Task: estimate the PBEsol result for AuCu3-type LaPb<sub>3</sub>.
Answer: average linear thermal expansion coefficient at room temperature 17.39 ppm/K, macroscopic Grüneisen parameter at room temperature 2.024, C<sub>p</sub>(300 K) 103.64 J/(mol K) and entropy at 298.15 K 216.12 J/(mol K)
In experiments on it, the linear thermal expansion coefficient is 17.7 10⁻⁶/K (298 K, thermal expansion measured between 77 and 900 K).

Task: estimate the r²SCAN result for MgCd<sub>3</sub>As<sub>8</sub> (C222).
Answer: average linear thermal expansion coefficient at room temperature 8.471 ppm/K, macroscopic Grüneisen parameter at room temperature 0.711, C<sub>p</sub>(300 K) 285.2 J/(mol K) and entropy at 298.15 K 448.8 J/(mol K)

Task: estimate the PET-OMAD-S (machine-learned potential) result for CaCN<sub>2</sub> (C2/m).
Answer: average linear thermal expansion coefficient at room temperature 8.666 ppm/K, macroscopic Grüneisen parameter at room temperature 0.859, C<sub>p</sub>(300 K) 69.36 J/(mol K) and entropy at 298.15 K 72.68 J/(mol K)
Experimentally, CaCN2 (F5_1, R-3m) has a standard entropy of 81.6 J/(mol K) (298 K). Experimentally, CaCN2 (R-3m) has a heat capacity of 83.24 J/(mol K) (298.15 K).

Q: What does PBEsol give for La3YSe4 (Pm-3m)?
A: The average linear thermal expansion coefficient at room temperature is 11.57 ppm/K, the macroscopic Grüneisen parameter at room temperature is 1.795, the C<sub>p</sub>(300 K) is 199.60 J/(mol K) and the entropy at 298.15 K is 316.72 J/(mol K).

Q: What does r²SCAN give for antiperovskite Y<sub>3</sub>AlC?
A: The average linear thermal expansion coefficient at room temperature is 7.259 ppm/K, the macroscopic Grüneisen parameter at room temperature is 1.143, the C<sub>p</sub>(300 K) is 113.25 J/(mol K) and the entropy at 298.15 K is 151.85 J/(mol K).

Task: estimate the PET-OMAD-S (machine-learned potential) result for CsCl-type ScAl.
Answer: average linear thermal expansion coefficient at room temperature 13.54 ppm/K, macroscopic Grüneisen parameter at room temperature 1.510, C<sub>p</sub>(300 K) 45.90 J/(mol K) and entropy at 298.15 K 52.90 J/(mol K)

Q: What does PET-OMAD-S (machine-learned potential) give for half-Heusler ScPtBi?
A: The average linear thermal expansion coefficient at room temperature is 10.44 ppm/K, the macroscopic Grüneisen parameter at room temperature is 1.835, the C<sub>p</sub>(300 K) is 72.99 J/(mol K) and the entropy at 298.15 K is 115.38 J/(mol K).

Task: estimate the r²SCAN result for Cu<sub>3</sub>PSe<sub>4</sub> (P-43m).
Answer: average linear thermal expansion coefficient at room temperature 11.62 ppm/K, macroscopic Grüneisen parameter at room temperature 1.290, C<sub>p</sub>(300 K) 192.40 J/(mol K) and entropy at 298.15 K 294.64 J/(mol K)

Q: What does PBEsol give for hexagonal MgB<sub>2</sub>?
A: The average linear thermal expansion coefficient at room temperature is 8.077 ppm/K, the macroscopic Grüneisen parameter at room temperature is 1.246, the C<sub>p</sub>(300 K) is 49.26 J/(mol K) and the entropy at 298.15 K is 33.93 J/(mol K).
Measurements on it find a linear thermal expansion coefficient of 8.3 10⁻⁶/K (298 K, approximate value), a heat capacity of 47.8 J/(mol K) (298 K) and a standard entropy of 8.6 cal/(mol K) (298 K).

Task: estimate the PET-OMAD-S (machine-learned potential) result for HfZrH4 (P4/mmm).
Answer: average linear thermal expansion coefficient at room temperature 10.44 ppm/K, macroscopic Grüneisen parameter at room temperature 2.354, C<sub>p</sub>(300 K) 61.20 J/(mol K) and entropy at 298.15 K 77.52 J/(mol K)

Task: estimate the PBEsol result for chalcopyrite CuInTe<sub>2</sub>.
Answer: average linear thermal expansion coefficient at room temperature 7.584 ppm/K, macroscopic Grüneisen parameter at room temperature 0.855, C<sub>p</sub>(300 K) 97.24 J/(mol K) and entropy at 298.15 K 173.44 J/(mol K)
Experiment gives CuInTe2 (I-42d) a linear thermal expansion coefficient of 7.1 10⁻⁶/K and a standard entropy of 180.8 J/(mol K) (298 K, integrated from measured Cp, low-temperature calorimetry).

Q: What does PBEsol give for Zr<sub>4</sub>C<sub>3</sub>P (Pm-3m)?
A: The average linear thermal expansion coefficient at room temperature is 7.742 ppm/K, the macroscopic Grüneisen parameter at room temperature is 1.979, the C<sub>p</sub>(300 K) is 164.80 J/(mol K) and the entropy at 298.15 K is 163.68 J/(mol K).

Q: What does PBEsol give for CsCl-type LaTl?
A: The average linear thermal expansion coefficient at room temperature is 11.50 ppm/K, the macroscopic Grüneisen parameter at room temperature is 1.352, the C<sub>p</sub>(300 K) is 51.16 J/(mol K) and the entropy at 298.15 K is 111.76 J/(mol K).

Task: estimate the PBEsol result for Sc<sub>4</sub>O (Pm-3m) (remark: doubtful: the cell is unstable against strain in DFT).
Answer: average linear thermal expansion coefficient at room temperature 12.32 ppm/K, macroscopic Grüneisen parameter at room temperature 1.430, C<sub>p</sub>(300 K) 121.25 J/(mol K) and entropy at 298.15 K 146.45 J/(mol K)

Task: estimate the PBEsol result for rock-salt CsI.
Answer: average linear thermal expansion coefficient at room temperature 40.58 ppm/K, C<sub>p</sub>(300 K) 52.64 J/(mol K) and entropy at 298.15 K 126.20 J/(mol K)
In experiments on CsI (B2, Pm-3m), the standard entropy is 123.1 J/(mol K) (298.15 K). In experiments on CsI (Pm-3m), the linear thermal expansion coefficient is 50 10⁻⁶/K (298 to 323 K) and the heat capacity is 51.9 J/(mol K) (298 K).

Task: estimate the PBEsol result for zinc-blende MgSe (F-43m).
Answer: average linear thermal expansion coefficient at room temperature 4.571 ppm/K, macroscopic Grüneisen parameter at room temperature 0.453, C<sub>p</sub>(300 K) 46.06 J/(mol K) and entropy at 298.15 K 66.36 J/(mol K)
Experimentally, MgSe (phase not stated) has a standard entropy of 62.8 J/(mol K) (298 K). Experimentally, MgSe (rock salt, Fm-3m) has a heat capacity of 47.98 J/(mol K) (298 K).

Q: What does PET-OMAD-S (machine-learned potential) give for Mg<sub>2</sub>SnSiP<sub>4</sub> (I-4)?
A: The average linear thermal expansion coefficient at room temperature is 3.073 ppm/K, the macroscopic Grüneisen parameter at room temperature is 0.385, the C<sub>p</sub>(300 K) is 172.72 J/(mol K) and the entropy at 298.15 K is 207.36 J/(mol K).

Task: estimate the PET-OMAD-S (machine-learned potential) result for CuAgGa<sub>2</sub>Se<sub>4</sub> (I-4).
Answer: average linear thermal expansion coefficient at room temperature 6.454 ppm/K, macroscopic Grüneisen parameter at room temperature 0.695, C<sub>p</sub>(300 K) 190.88 J/(mol K) and entropy at 298.15 K 313.28 J/(mol K)

Q: What does LDA give for rock-salt LiBr?
A: The average linear thermal expansion coefficient at room temperature is 38.72 ppm/K, the macroscopic Grüneisen parameter at room temperature is 1.877, the C<sub>p</sub>(300 K) is 49.84 J/(mol K) and the entropy at 298.15 K is 69.14 J/(mol K).
Measurements on it find a linear thermal expansion coefficient of 49.8 10⁻⁶/K (300 K), a Grüneisen parameter of 1.7 (298.15 K, thermodynamic), a heat capacity of 48.9 J/(mol K) (300 K) and a standard entropy of 74.06 J/(mol K) (298 K).